CrCuGa₂ (P4/mmm)
functional: r²SCAN
largest sphere-integrated spin magnetisation: 3.04 μ_B

Rb₂CuBr₂Cl₂ (Cmce)
functional: r²SCAN+rVV10
net spin moment: 0.00 Bohr magnetons per atom

NASICON-type RbZr₂(AsO₄)₃
functional: r²SCAN
n-type DOS effective mass: 14 mₑ
effective density of states for electrons at T = 300 K: 1.3e+21 per cm³
energy separation between the two lowest conduction bands: 0.00 eV
hole effective mass: 3.1 mₑ
hole DOS effective mass: 3.0 mₑ
effective density of states in the valence band at 300 K: 1.3e+20 per cm³

x-Ca₂SiO₄, conduction electrons
functional: HSE06 + spin-orbit coupling
maximum power factor per unit relaxation time (PF/τ) at 300 K: 2.9 ×10¹⁰ W/(m K² s)
maximum power factor per unit relaxation time (PF/τ) at 600 K: 8.2 ×10¹⁰ W/(m K² s)
maximum power factor per unit relaxation time (PF/τ) at 900 K: 15 ×10¹⁰ W/(m K² s)

Sc₈GeAs₃Se₄ (R-3m)
functional: r²SCAN
remark: metallic, and in good metals electrons carry most of the heat
bulk/shear modulus ratio: 1.48
longitudinal elastic wave velocity (v_l): 5.79 km s⁻¹
shear wave velocity: 3.45 km s⁻¹
average sound velocity: 3.82 km s⁻¹
Debye temperature: 415 K
minimum lattice thermal conductivity κ_min: 0.94 W/m-K

Co₄Ir₃ (Immm)
functional: r²SCAN
N(E_F) including spin-orbit coupling: 1.18 per eV per atom
cohesion energy calculated with SO coupling: 5.31 eV atom⁻¹

Na₂Sr₃US₆ (C2/m)
functional: r²SCAN+rVV10
shortest U–S distance: 2.73 angstrom
shortest Na–S distance: 2.92 angstrom
shortest Sr–S distance: 2.92 angstrom

SiH₃Cl (Cmc2₁)
functional: revTPSS
effective mass of electrons: 0.79 mₑ

Ta₂NbW₅ (Pmm2)
functional: PET-OMAD-S (machine-learned potential)
bulk modulus K: 250 GPa

Mg₄ZnO₅ (C2/m), hole transport
functional: HSE06 + spin-orbit coupling
Seebeck coefficient at 600 K and a carrier concentration of 1e+18 cm⁻³: 791 μV/K
Seebeck coefficient at 600 K and a carrier concentration of 1e+19 cm⁻³: 593 μV/K
Seebeck coefficient at 600 K and a carrier concentration of 1e+20 cm⁻³: 396 μV/K
Seebeck coefficient at 600 K and a carrier concentration of 1e+21 cm⁻³: 208 μV/K

MnPt₄Cu₃ (I4/mmm)
functional: r²SCAN
ρλ figure of merit along the worst transport axis: 16.2 ×10⁻¹⁶ Ω m²

Cu₃SbS₄ (P-43m)
functional: HSE06
wavenumber of the lowest-lying optical phonon at the Brillouin zone centre (negative if imaginary): 65.97 cm-1

SrYAuSe₃ (P2₁/m)
functional: r²SCAN+rVV10
effective hole mass parallel to b: 0.24 mₑ
m_h at 7° to [100]: 1.6 mₑ
effective mass of holes at 7° to the ab-plane normal: 11 mₑ

Zr₄AlC₃ (P6₃/mmc)
functional: r²SCAN
optical absorption per unit volume of a small spherical particle in water between 400 and 700 nm: 14 μm²/μm³
optical absorption per unit volume of a small spherical particle in water between 700 and 1350 nm: 5.9 μm²/μm³

Zr₃NiPtAuAl₃ (P-6)
functional: r²SCAN
CIE 1976 lightness: 79
redness (a*): 0.00
CIELAB b*: 3
CIE 1976 a,b chroma: 3

B1 LiF(100)/rhombohedral MoS₂(0001) junction
functional: r²SCAN+rVV10
work per unit area to separate the interface into two free surfaces: 0.308 J m-2
shortest interatomic distance across the interface: 2.96 angstrom
interface dipole potential step ΔV: -0.0639 eV

HfGeSe(001) surface (P4/nmm), Se-terminated, with Hf beneath
functional: r²SCAN
directionally averaged tensile surface stress: 3.4 N/m

NiPtCuAl3 (Pmm2), at 2.5 GPa
functional: SG4
electronic density of states near the Fermi level (within about 0.2 eV): 0.427 states/eV per atom

TiMoNiAl (F-43m)
functional: HSE06
wavenumber of the lowest-lying optical phonon at the Brillouin zone centre (negative if imaginary): 187.6 cm-1

Tl₂YInBr₆ (R3)
functional: r²SCAN+rVV10
average Bader volume of Tl: 35.1 Å³
average Bader volume of Y: 14.8 Å³
average Bader volume of In: 31.2 Å³
average Bader volume of Br: 39.6 Å³

SrZn(CN₂)₂ (Cmcm)
functional: r²SCAN
E above hull: 0.0 meV per atom
energy of cohesion: 5.28 eV atom⁻¹
density: 3.38 g/cm3

ScAlCO (P63mc)
functional: HSEsol
atomic volume: 11.3 Å^3/atom
experiment: ScAlCO (R-3m): volume 11.55 Å³/atom (293 K, diffraction)

CaCu(SeO3)2 (C2/c), at 300 K
functional: r²SCAN
frequency ω at which the normalized cumulative κ_L of 100 nm grains reaches 50%: 68 cm-1
frequency ω at which the normalized cumulative κ_L of 100 nm grains reaches 90%: 205 cm-1

RbCo₂ScBr₈ (C2/m)
functional: r²SCAN+U+rVV10
effective hole mass parallel to b: 3.4 mₑ
m_h at 20° to the (100) plane normal: 4.6 mₑ
m* of holes at 20° from the c-axis: 16 mₑ

BaMg₅Bi₄ (P-3m1), C(Bi), site 2d at 1/3 2/3 0.4, in the growth that favours it most
functional: r²SCAN+rVV10 with HSE06 band edges
formation energy at the VBM for charge state 0: 2.32 eV
formation energy at the VBM for charge state -1: 2.33 eV

CoNiIr₂ (C2/m)
functional: r²SCAN
zz component of the Co electric-field-gradient tensor in its principal axis system: -4.81 ×10²¹ V/m²
η of the EFG at Co: 0.66
absolute value of the nuclear quadrupole coupling constant of cobalt: 48.8 MHz
highest NQR transition frequency for Co: 9.98 MHz
zz component of the Ni electric-field-gradient tensor in its principal axis system: -1.49 ×10²¹ V/m²

MgAuZn₂ (I-4m2)
functional: PBEsol
atomic volume: 15.7 Å^3/atom

CsCuPo (C2/m)
functional: r²SCAN+rVV10
E_form: -0.57 eV atom⁻¹

HfZr₅C₃N₃ (Cm), -3.6% biaxial strain in the (001) plane
functional: PBEsol
atomic volume: 11.6 Å^3/atom

NaMgBO₃ (C2/c)
functional: r²SCAN
n-type DOS effective mass: 0.48 mₑ
effective density of states for electrons at T = 300 K: 8.4e+18 per cm³
energy separation between the two lowest conduction bands: 2.32 eV
hole effective mass: 1.8 mₑ
hole DOS effective mass: 2.9 mₑ
effective density of states in the valence band at 300 K: 1.3e+20 per cm³

YPtAu₂ (I4/mmm)
functional: PBEsol
Debye temperature Θ_D from the average sound velocity: 197.0 K

Im-3m Na(110) on Pmn21 TaIrTe4(001)
functional: r²SCAN+rVV10
work per unit area to separate the interface into two free surfaces: 0.729 J m-2
shortest interatomic distance across the interface: 3.10 angstrom
interfacial contact potential: -1.59 eV